intermetallic IrAuZn<sub>2</sub> [No. 65] was studied in r2SCAN, where its energy width ΔE of the hyperbolic window equals 0.00 eV and its average interband ε₂ between 800 and 2500 nm equals 21.
SrTiO<sub>3</sub>(110) (Pm-3m) on HgCdTe<sub>2</sub>(100) (P-4m2) [zincblende (110)] was studied in r2SCAN+rVV10 with HSE06 band edges, where its hole barrier from SrTiO<sub>3</sub> into HgCdTe<sub>2</sub> equals -2.51 eV and its electron barrier from HgCdTe<sub>2</sub> into SrTiO<sub>3</sub> equals 0.39 eV.
Within r2SCAN with HSE06's shift, Si<sub>22.9</sub>Mg<sub>10.9</sub>Zr<sub>3.1</sub>Y<sub>1.9</sub>O<sub>52</sub>N<sub>9.2</sub> glass (remark: a learned potential made the glass) is found to have a calculated band gap energy by the Tauc method of 4.874 eV and a refractive index at a wavelength of 633 nm of 1.709.
In experiments on YVO4 (I41/amd), the bulk modulus is 130 GPa (powder, high-pressure X-ray diffraction in nitrogen). wakefieldite (YVO<sub>4</sub>) was studied in r2SCAN, where its incompressibility equals 141 GPa.